DFT-r2SCAN run on HfCoSi3 (Cmmm) finished: states at Fermi level with spin-orbit coupling = 0.26 per eV per atom, cohesive energy with spin-orbit coupling = 5.47 eV/atom
r2SCAN with HSE06 band edges run on MgZnO2 (Pmc21), Tm on Zn's site (remark: further charges may be stable; 4f levels left out) finished: transition level above valence band (+1/0) = 3.77 eV, transition level below conduction band (+1/0) = 0.08 eV
r2SCAN+SOC run on CaLa4Cu6S10 (P-1) finished: undoped conductivity over relaxation time (900 K) = 0.00013 ×10¹⁸ per Ω m s
DFT-r2SCAN run on cubic perovskite YRh3B finished: rms displacement along one axis at 298 K (Y) = 0.069 Å, rms displacement along one axis at 298 K (Rh) = 0.067 Å, rms displacement along one axis at 298 K (B) = 0.075 Å
r2SCAN+rVV10 run on Fr2AgNbS4 (Fddd) finished: nearest neighbours (Nb–S) = 2.30 Å, nearest neighbours (Ag–S) = 2.53 Å, nearest neighbours (Fr–S) = 3.58 Å
r2SCAN+rVV10 shifted to the HSE06 gap run on zirconium(IV) sulfide (ZrS2) (R-3m) finished: calculated onset above band gap = 0.95 eV, onset of direct absorption at 10 per μm = 2.67 eV, direct absorption at 589 nm = 0.00 per μm, efficiency of an ideal solar cell 0.5 μm thick by direct absorption = 6.7 %
DFT-r2SCAN run on RhPt2Bi4 (C2/m) finished: mean Bader charge (Rh) = -0.42 e, mean Bader charge (Pt) = -0.83 e, mean Bader charge (Bi) = 0.52 e
r2SCAN+SOC run on La6BO6N3 (Cmcm), p-type carriers (remark: The undoped crystal's own electrons and holes change the coefficient by 10 μV/K or more up to 10¹⁸ per cm³ at 900 K, and the second set's often at heavier doping and lower temperature too. Those values hang on the gap, and on giving electrons and holes the same relaxation time. r2SCAN usually makes a gap too narrow. HSE06 gives these bands a gap of 2.02 eV) finished: Seebeck coefficient at 600 K (doping 1e+18 per cm³) = 714 μV/K, Seebeck coefficient at 600 K (doping 1e+19 per cm³) = 515 μV/K, Seebeck coefficient at 600 K (doping 1e+20 per cm³) = 316 μV/K, Seebeck coefficient at 600 K (doping 1e+21 per cm³) = 106 μV/K
HSE06+SOC run on Si1−xGex (x = 0.84375)/Si1−xGex (x = 0.625) heterojunction (substrate: Si0.5Ge0.5(001)) finished: electron barrier from the first layer into the second = -0.086 eV, hole barrier from the first layer into the second = 0.227 eV, calculated first layer's gap = 0.794 eV, calculated second layer's gap = 0.936 eV
PBEsol+DMFT run on HfWMn4 (F-43m), +4.5% uniaxial strain along [111] finished: largest lasting moment of a d shell in the paramagnet = 0.855 μB, largest instantaneous moment of a d shell = 2.196 μB, mass enhancement of the quasiparticles = 1.692
DFT-r2SCAN run on Sc4Ir2Al (R-3m) finished: interband ε2 (0.5 eV) = 42, interband ε2 (0.75 eV) = 33, interband ε2 (1 eV) = 25, interband ε2 (1.25 eV) = 23, interband ε2 (1.5 eV) = 16, interband ε2 (2 eV) = 13
r2SCAN+U run on CaNi2O4 (P2/c) finished: magnetisation = 0.15 T
DFT-r2SCAN run on Zn13TiO14 (P1) finished: volume = 12.0 Å³ per atom
r2SCAN+SOC run on BaYCuTe2S (Cmcm) (remark: The undoped crystal's own electrons and holes change the coefficient by 10 μV/K or more up to 10¹⁹ per cm³ at 900 K, and the second set's often at heavier doping and lower temperature too. Those values hang on the gap, and on giving electrons and holes the same relaxation time. r2SCAN usually makes a gap too narrow. HSE06 gives these bands a gap of 1.06 eV) finished: undoped Seebeck coefficient (a, 600 K) = -108 μV/K, undoped Seebeck coefficient (a, 900 K) = -117 μV/K, undoped Seebeck coefficient (b, 600 K) = -18 μV/K, undoped Seebeck coefficient (b, 900 K) = -12 μV/K, undoped Seebeck coefficient (c, 600 K) = -312 μV/K, undoped Seebeck coefficient (c, 900 K) = -257 μV/K
DFT-r2SCAN run on Y4N3 (I4/mmm) finished: nearest neighbours (Y–N) = 2.35 Å
DFT-r2SCAN run on Sr5Zn2Sn (I4/mcm) finished: electrons outside the atoms per formula unit = 0.06
PBE0 run on manganese dibromide (MnBr2) (P-3m1) finished: calculated least direct gap = 5.51 eV [experiment: MnBr2 (P-3m1): band gap = 5.1 eV (film, 2 layers, 1.7 K, scanning tunnelling spectroscopy)]
DD-r2SCANH run on silicon dioxide (SiO2) (C2221), +2.4% [100]/[010] shear strain finished: calculated band gap = 10.57 eV [experiment: unstrained SiO2 (phase not stated): band gap = 9.0 eV (indirect)]
OFR2 run on SnSeTe (C2/m), biaxially strained by -1% in the (100) plane (remark: doubtful: the average over energy may be far from the value at the Fermi level itself, and can even change the other way) finished: density of states within about 0.2 eV of the Fermi level = 0.400 states/eV per atom
r2SCAN with HSE06 band edges run on zinc-blende GaAs (F-43m), Al on Ga's site, in the growth that favours it most finished: formation energy with Fermi level at valence band top (charge 0) = 0.03 eV
DFT-HSE06 run on BeCuSn2As4 (I-42m) finished: density of states within about 0.2 eV of the Fermi level = 0.439 states/eV per atom
DFT-r2SCAN run on BaNpO2(PO4)·H2O (P21/c) finished: mean electron effective mass = 32.00 electron masses
r2SCAN+rVV10 run on a-Si0.43Y0.26Al0.24B0.07O1.715 (remark: a learned potential made the glass) finished: harmonic heat capacity (100 K) = 0.231 J/(g K), harmonic heat capacity (150 K) = 0.362 J/(g K), harmonic heat capacity (200 K) = 0.469 J/(g K), harmonic heat capacity (250 K) = 0.556 J/(g K), harmonic heat capacity (300 K) = 0.626 J/(g K), harmonic heat capacity (400 K) = 0.728 J/(g K)
DFT-r2SCAN run on HfZrCTe (R3m) finished: electrons per atom (filled shells, Hf 5d) = 3.0, electrons per atom (filled shells, Zr 4d) = 3.0, band centre from the Fermi level (filled shells, Zr 4d) = -3.11 eV, electrons per atom (filled shells, C 2p) = 3.3, band centre from the Fermi level (filled shells, C 2p) = -3.75 eV, electrons per atom (filled shells, Te 5s) = 1.6